Compound	Space group	Case	Method	Remark	Result	experimental value
Sc$_4$GaTe$_3$	No. 13	-	r2SCAN meta-GGA	-	modulus of rigidity (G) 39.0 GPa; Young's modulus E 97.4 GPa; Poisson's ratio (μ) 0.25; calculated density 5.32 g/cm3; bulk modulus 64.5 GPa; A^U 0.43	-
2H-AgAlO$_2$	-	-	MS-PBEl	-	average volume per atom 11 Å³ per atom	volume = 11.09 Å³/atom (diffraction)
wurtzite-stannite Cu$_2$HgSiS$_4$	-	Hg-site La	DD-RSH-CAM	further charges may be stable	(+1/−1) CTL above the VBM 2.03 eV; (+1/−1) CTL below the CBM 0.11 eV	-
NaTlPbCl6	P-31c	-	r2SCAN+rVV10 shifted to the HSE06 gap	-	refractive index in the long-wavelength limit 1.93; high-frequency relative permittivity 3.72; refractive index at 589 nm 2.00; Δn (long-wavelength limit) 0.038; birefringence Δn at 589 nm 0.038; Abbe's number 14	-
HfGeS$_3$	No. 62	at 600 K	r2SCAN+rVV10	-	50% quantile of the κ$_L$-weighted phonon frequency distribution 56 1/cm; 90% quantile of the κ$_L$-weighted phonon frequency distribution 116 1/cm	-
Gd$_{12}$BiTa$_3$O$_{28}$	No. 12	-	r2SCAN meta-GGA	-	bulk modulus B$_0$ 138 GPa	-
Y$_2$RhZn$_2$	No. 15	-	r2SCAN meta-GGA	-	elastic tensor component C$_{11}$ 111 GPa; elastic tensor component C$_{12}$ 57.9 GPa; elastic tensor component C$_{13}$ 63.6 GPa; elastic tensor component C$_{22}$ 109 GPa; elastic tensor component C$_{23}$ 79.5 GPa; elastic tensor component C$_{33}$ 107 GPa	-
RbCdMnCl5	C2/c	-	r2SCAN+U+rVV10	-	minimum Mn–Cl interatomic distance 2.36 angstrom; minimum Cd–Cl interatomic distance 2.51 angstrom; minimum Rb–Cl interatomic distance 3.19 angstrom	-
InAl2As3	Pmn21	(100) surface, 8.2 Å film	DFT (PBEsol)	-	calculated energy gap 1.1 eV	-
zincospiroffite (Zn$_2$Te$_3$O$_8$)	-	-	r2SCAN meta-GGA	-	ν of the strongest IR band 207 1/cm; integrated intensity of the strongest infrared absorption band 1463 km/mol; combined IR intensity of all vibrational modes 9620 km/mol; highest polar LO phonon frequency 761 1/cm	-
Ti$_5$Ru$_4$Ir	No. 123	-	r2SCAN meta-GGA	-	calculated energy gap 0.0 eV	-
Rb$_2$Sc(HPO$_3$)$_2$Cl	No. 164	-	r2SCAN meta-GGA	-	average volume per atom 17 Å³ per atom	-
Ba$_6$Mn$_5$O$_{16}$	No. 64	-	r2SCAN+U and HSE06	-	high-frequency relative permittivity 4.63; ionic dielectric constant 14.1; refr. index 2.15; refractive index anisotropy (Δn) 0.177; normal-incidence reflectance below the band gap 0.134; electronic dipole polarizability 49.4 Å³ per formula unit	-
CdHfO$_3$	No. 161	R3 order with 100% unlike pairs	DFT (PBEsol)	-	average volume per atom 13 Å³ per atom	-
rock-salt MgO	-	Mg-site B next to O-site N	HSE06 hybrid DFT	-	metastable (+3/+2) CTL above the VBM 1.84 eV; metastable (+3/+2) CTL below the CBM 4.71 eV; metastable (+2/+1) CTL above the VBM 1.05 eV; metastable (+2/+1) CTL below the CBM 5.49 eV; metastable (+1/0) CTL above the VBM 1.14 eV; metastable (+1/0) CTL below the CBM 5.40 eV	-
BaSrMnS3	Pnma	at 300 K	r2SCAN+rVV10	-	median free path ℓ of the phonons that carry heat 18 nm; median group velocity of heat-carrying phonons 2.3 km/s; median lifetime of heat-carrying phonons 8.5 ps	-